## L12 Pt3Ag, uniaxially strained by -0.5% along [110]
WC results
average electron speed at the Fermi level: 4.204 10⁵ m/s

## Cu2CdO4 (I41/a), temperature: 300
r2SCAN results
c-axis phonon thermal conductivity κ_ph at T = 300 K (Boltzmann transport equation, r²SCAN meta-GGA): 10.58 W m-1 K-1

## HfPd9Te2 (P4/mmm)
r2SCAN results
cell volume per atom: 17 Å³/atom

## NiTiO3 (R3c), 300 K
r2SCAN+U results
cubic anharmonic force as a percentage of the harmonic force at classical thermal displacements: 15
percent 4-phonon contribution to τ⁻¹ of heat-carrying phonons: 4
percentage contribution of tunneling to thermal conductivity: 3

## BaSrV4N8 (P-31m)
r2SCAN results
energy separation ΔE to the next valence band: 0.29 eV

## Ba3Ta6Si4O26 (P-62m)
r2SCAN results
calculated electronic band gap: 3.6 eV

## ScAu4Zn3 (P4/mmm), Vac_Sc^0 defect, 32 atoms per supercell, pure elements as reference
PET-OMat-S (machine-learned potential) results
formation energy E_f: 2.5 eV

## NaLi2Mn(CO3)(PO4) (P-1)
r2SCAN+U results
calculated electronic band gap: 4.3 eV

## ZrCrPt6 (P4/mmm)
r2SCAN results
number of electrons in occupied 4d states per Zr atom: 2.9
occupied Zr 4d band center relative to the Fermi level: -3.76 eV
number of electrons in occupied 3d states per Cr atom: 4.9
occupied Cr 3d band center relative to the Fermi level: -1.80 eV
number of electrons in occupied 5d states per Pt atom: 8.9
occupied Pt 5d band center relative to the Fermi level: -3.57 eV

## BaYS2F (P4/mmm), free holes
HSE06 + spin-orbit coupling results
maximum power factor divided by relaxation time at 300 K with a Seebeck coefficient magnitude of at least 100 μV/K: 4.8 ×10¹⁰ W/(m K² s)
maximum power factor divided by relaxation time at 600 K with a Seebeck coefficient magnitude of at least 100 μV/K: 20 ×10¹⁰ W/(m K² s)

## Nb2Pb (I4/mmm)
SevenNet-0 (machine-learned potential) results
frequency of the lowest Γ-point optical mode (negative values denote imaginary frequencies): 106.0 cm^-1

## HgI (I4/mmm)
optB88-vdW results
remark: without LO-TO splitting
maximum zone-center phonon frequency (no LO-TO splitting): 199 cm^-1
lab value: highest zone-centre phonon = 194 cm⁻¹ (Raman and infrared spectroscopy)

## SiN1.333 glass, Si_N defect
HSE06 results
remark: this method missed its lab check in oxides; a learned potential made the glass
site-to-site standard deviation of the vertical transition level (+2 → +1) relative to the valence band maximum: 1.00 eV
site-to-site standard deviation of the vertical transition level (0 → +1) relative to the valence band maximum: 0.43 eV
site-to-site standard deviation of the vertical transition level (0 → -1) relative to the valence band maximum: 0.46 eV
site-to-site standard deviation of the vertical transition level (-1 → 0) relative to the valence band maximum: 0.57 eV

## Nd2FeIrO6 (P21/c)
r2SCAN results
remark: 4f moments left out
largest site-resolved magnetic moment: 3.78 Bohr magnetons
saturation magnetisation μ_0M_s: 0.00 T
energy gain of the FM state over the most stable alternative spin configuration: -18.1 meV per magnetic atom

## pucherite (BiVO4), H_i defect
HSE06 results
(1+/0) CTL above the VBM: 2.24 eV
(1+/0) CTL below the CBM: 1.49 eV

## Nb2Ru (P-3m1)
HISS results
incompressibility: 250 GPa

## film of Ga(010) on LiAlO2(100) (γ-LiAlO2 structure)
r2SCAN+rVV10 with HSE06 band edges results
φ_Bn: 2.76 eV

## kesterite Cu2ZnGeS4 (I-4)
PBEsol+D3 results
calculated electronic band gap: 0.6 eV
lab value: optical gap = 1.85 eV (kesterite, powder, 298 K, direct-transition Tauc plot, synthesized with 5% sulfur excess, diffuse reflectance)

## Cu3VS4(110) (P-43m)/InSb(110) (F-43m)
r2SCAN+rVV10 results
interface separation energy: 0.706 J m⁻²
shortest nearest-neighbor distance across the interface: 2.49 Å

## CuAlCr4Se8 (F-43m)
r2SCAN results
number of electrons in occupied 3d states per Cu atom: 9.7
Cu 3d-band center vs. VBM (occupied states): -1.70 eV
number of electrons in occupied 3p states per Al atom: 1.6
number of electrons in occupied 3d states per Cr atom: 4.7
Cr 3d-band center vs. VBM (occupied states): -2.24 eV
number of electrons in occupied 4p states per Se atom: 4.7

## Ba3YIrO6 (R-3c), n-type conduction
r2SCAN + spin-orbit coupling results
Seebeck coefficient at 900 K and a carrier concentration of 1e+18 cm⁻³: -761 uV/K
Seebeck coefficient at 900 K and a carrier concentration of 1e+19 cm⁻³: -563 uV/K
Seebeck coefficient at 900 K and a carrier concentration of 1e+20 cm⁻³: -365 uV/K
Seebeck coefficient at 900 K and a carrier concentration of 1e+21 cm⁻³: -173 uV/K

## Ca2FeOsO6 (Cm)
r2SCAN+U results
enthalpy of formation: -2.3 eV per atom

## BaNiSb (P213)
r2SCAN+rVV10 results
enthalpy of formation: -0.7 eV per atom

## Zn2Ta2O7 (C2/c)
r2SCAN results
band gap E_g neglecting spin-orbit coupling (r2SCAN): 4.24 eV

## Sr2Pd2ZnAl (Ibam)
r2SCAN results
colour parameter L*: 85
CIELAB a*: -1
CIELAB b*: 13
colour coordinate C* (CIELAB): 13

## Ba3Pt4Ga4 (Cmcm)
r2SCAN results
number of electrons in occupied 4p states per Ga atom: 2.3
occupied Ga 4p band center relative to the Fermi level: -3.38 eV

## gillespite (BaFeSi4O10)
HSEsol results
remark: in its own antiferromagnetic order
magnetic moment per atom: 0.0 μ_B/atom

## Sr2Ge3O8 (C2/m), Li_Sr defect, in the growth regime where the defect forms most readily
r2SCAN with HSE06 band edges results
formation energy (charge +2, Fermi level at VBM): 0.24 eV
formation energy (charge 0, Fermi level at VBM): 1.58 eV
formation energy (charge -1, Fermi level at VBM): 2.77 eV

## Bi2Te3 (C2/m), I on Te's site, site 4i at 0.43 0 0.14
HSE06 results
(1+/0) CTL above the VBM: 0.54 eV
(1+/0) CTL below the CBM: 0.00 eV

## YMn2GeSi (I4mm)
r2SCAN results
calculated electronic band gap: 0.0 eV

## D022 NbAl3 (I4/mmm)
PBEsol+DMFT results
calculated electronic band gap: 0.0 eV
lab value: NbAl3 (phase not stated): band gap = 0 eV (metallic, no gap)

## C6H10ClNPbS2 (P-1)
PET-OMAD-S+D3(BJ) (machine-learned potential) results
enthalpy of formation: -0.2 eV per atom